First-principles data

Q: What does PBEsol+DMFT give for NbWMo (P3m1) (at 16 GPa)?
A: The calculated E_gap is 0.00 eV.

Task: estimate the SG4 result for bismuth sulfide bromide (BiSBr) (P3m1, #156) (remark: doubtful: it includes the strain energy of another functional's geometry).
Answer: formation energy per atom -0.55 eV per atom
Measurements on BiSBr (Pnma) find a formation enthalpy of -168 kJ/mol (at 298 K, from decomposition pressures).

Q: What does DFT-r2SCAN give for BaCaGaF7 (P2/c, #13)?
A: The electron DOS effective mass is 0.57 m_e, the conduction-band effective DOS at 300 K is 1.1e+19 cm⁻³, the energy difference between the first and second conduction bands is 0.18 eV, the hole effective mass is 37 m_e, the hole DOS mass mdh is 15 m_e and the Nv at 300 K is 1.4e+21 cm⁻³.

Task: estimate the DFT-r2SCAN result for VRu2 (Immm, #71) (+0.8% biaxial strain in the (100) plane).
Answer: lowest q = 0 optical phonon frequency ν_opt (minus sign if imaginary) 75.98 cm⁻¹

Q: What does DFT-r2SCAN give for W2RuPt (P4/mmm, #123)?
A: The lowest q = 0 optical phonon frequency ν_opt (minus sign if imaginary) is 113.4 cm⁻¹, the basal-plane resistivity due to electron-phonon scattering at 300 K is 11.67 μΩ-cm, the c-axis electron-phonon resistivity at 300 K is 12.38 μΩ-cm, the electron-phonon coupling constant λ is 0.437 and the mean free path of electrons at 300 K is 9.225 nm.

Task: estimate the MACE-MPA-0 (machine-learned potential) result for Rh2CoAl4 (R-3m, #166).
Answer: single-crystal elastic constant C44 66.40 GPa, Poisson's ratio νH in the Hill approximation 0.284, polycrystalline longitudinal sound velocity 6.489 km s⁻¹, shear sound speed (polycrystalline) 3.563 km s⁻¹ and Debye temperature ΘD from the average sound velocity 485.6 K

Task: estimate the DFT-r2SCAN result for Zr4CN3 (R-3m, #166).
Answer: Fermi-surface variation of the superconducting energy gap Δ calculated with r2SCAN 50 %, ξ0 (clean limit, r2SCAN) 92 nm, defect-free London length λL with the r2SCAN functional 37 nm, λ⟨ω²⟩ (r2SCAN) 1116 meV² and logarithmic average phonon frequency ω_log 31.6 meV

Q: What does DFT-r2SCAN give for Y2Ti2O5Se2 (I4/mmm, #139)?
A: The highest phonon frequency ω_max is 1015 cm⁻¹ and the maximum ωLO(Γ) is 1015 cm⁻¹.

Task: estimate the r2SCAN with spin–orbit coupling result for MgCdS2 (P-4m2).
Answer: valence-band spin-splitting energy 0.00 meV and conduction-band spin splitting 0.00 meV

Task: estimate the DFT-r2SCAN result for Na2ZnAlF7 weberite.
Answer: average volume per atom 11.9 Å^3/atom
Measurements on it find a volume of 11.93 Å³/atom (diffraction).

Task: estimate the MN12-SX result for PbSi3 (P3m1).
Answer: calculated E_gap 0.00 eV

Task: estimate the r2SCAN+rVV10 result for the (111) surface of rock-salt LaTe (Fm-3m) (ending in La over Te).
Answer: workfunction 3.26 eV